Measured properties

## K (Im-3m, 2 atoms per cell, 9 K)
Experimental results
cell volume: 143.9 Å³, or 71.94 Å³ per atom

## GdCr2Al20 (CeCr2Al20 type, Fd-3m, 184 atoms per cell)
Experimental results
cell volume: 2992 Å³, or 16.26 Å³ per atom

## Y2Mn2O7 (Fd-3m, 88 atoms per cell, powder, X-ray diffraction)
Experimental results
cell volume: 969.2 Å³, or 11.01 Å³ per atom

## BeSe (F-43m, 8 atoms per cell)
Experimental results
cell volume: 135.6 Å³, or 16.94 Å³ per atom

## PbO (P4/nmm, 4 atoms per cell, 300 K, diffraction)
Experimental results
cell volume: 79.52 Å³, or 19.88 Å³ per atom

## Ag2HgSe2O6 (Pbca, 88 atoms per cell, diffraction)
Experimental results
cell volume: 1293 Å³, or 14.70 Å³ per atom

## MnHg (B2, Pm-3m, Z = 1, powder, 297 K, 52.4 at.% Mn by analysis, X-ray diffraction)
Experimental results
cell volume: 36.53 Å³, or 18.26 Å³ per atom

## Th3P4 (I-43d, 28 atoms per cell)
Experimental results
cell volume: 647.9 Å³, or 23.14 Å³ per atom

## NiMn2O4 (cubic spinel, Fd-3m, Z = 8, 298 K)
Experimental results
cell volume: 586.4 Å³, or 10.47 Å³ per atom

## KYbSe2 (R-3m, hexagonal axes, 12 atoms per cell, 293 K, diffraction)
Experimental results
cell volume: 332.2 Å³, or 27.68 Å³ per atom

## La2O3 (La2O3 type (D5_2), P-3m1, Z = 1)
Experimental results
cell volume: 81.73 Å³, or 16.35 Å³ per atom

## CoSe (B8_1, P63/mmc, Z = 2)
Experimental results
cell volume: 59.92 Å³, or 14.98 Å³ per atom

## MnGaPt (P63/mmc, 6 atoms per cell, single crystal, 300 K, single-crystal X-ray diffraction)
Experimental results
cell volume: 90.82 Å³, or 15.14 Å³ per atom

## Sc3NiC4 (Immm, 16 atoms per cell, single crystal, single-crystal X-ray diffraction)
Experimental results
cell volume: 178.6 Å³, or 11.16 Å³ per atom

## YbMgNi4 (F-43m, Z = 4, single crystal, powder X-ray diffraction)
Experimental results
cell volume: 349.7 Å³, or 14.57 Å³ per atom

## SnAs (NaCl type (B1), Fm-3m, 8 atoms per cell)
Experimental results
cell volume: 184.2 Å³, or 23.03 Å³ per atom

## WC (β, B1 (rock-salt), Fm-3m, 8 atoms per cell, spark-prepared under oil)
Experimental results
cell volume: 76.77 Å³, or 9.60 Å³ per atom

## TbAl2Ge2 (P-3m1, 5 atoms per cell, diffraction)
Experimental results
cell volume: 103.6 Å³, or 20.72 Å³ per atom

## CrNb3S6 (hexagonal Nb3CoS6 type, P6322, Z = 2, powder x-ray diffraction)
Experimental results
cell volume: 345.4 Å³, or 17.27 Å³ per atom

## K2IrCl6 (Fm-3m, 36 atoms per cell)
Experimental results
cell volume: 930 Å³, or 25.83 Å³ per atom

## Cr5Si3 (tetragonal, I4/mcm, 32 atoms per cell)
Experimental results
cell volume: 389.3 Å³, or 12.17 Å³ per atom

## FeC6SCl2O3 (P-1, Z = 4, 150 K, diffraction)
Experimental results
cell volume: 896.5 Å³, or 17.24 Å³ per atom

## Tl3PdBr5 (Pbca, Z = 8, 293 K, diffraction)
Experimental results
cell volume: 2275 Å³, or 31.60 Å³ per atom

## CdF2 (CaF2 type, Fm-3m, 12 atoms per cell)
Experimental results
cell volume: 158.3 Å³, or 13.20 Å³ per atom

## ZnO (Fm-3m, Z = 4, powder, energy-dispersive synchrotron X-ray diffraction)
Experimental results
cell volume: 78.4 Å³, or 9.80 Å³ per atom

## CeMoBrO4 (Pc, Z = 4, 296 K, diffraction)
Experimental results
cell volume: 457.1 Å³, or 16.33 Å³ per atom

## H24PtC6I4N4O2 (Cmcm, Z = 4, 293 K, diffraction)
Experimental results
cell volume: 1935 Å³, or 11.80 Å³ per atom

## Sc2Si2O7 (C2/m, Z = 2, diffraction)
Experimental results
cell volume: 252.3 Å³, or 11.47 Å³ per atom

## Ga6Nd (Ga6Pu type, P4/nbm, 14 atoms per cell)
Experimental results
cell volume: 273.1 Å³, or 19.50 Å³ per atom

## KCl (NaCl type, Fm-3m, Z = 4)
Experimental results
cell volume: 246.5 Å³, or 30.81 Å³ per atom

## Pr (α, P63/mmc, 4 atoms per cell)
Experimental results
cell volume: 138.3 Å³, or 34.57 Å³ per atom

## Hg3Se2Cl2 (I213, Z = 4)
Experimental results
cell volume: 743.7 Å³, or 26.56 Å³ per atom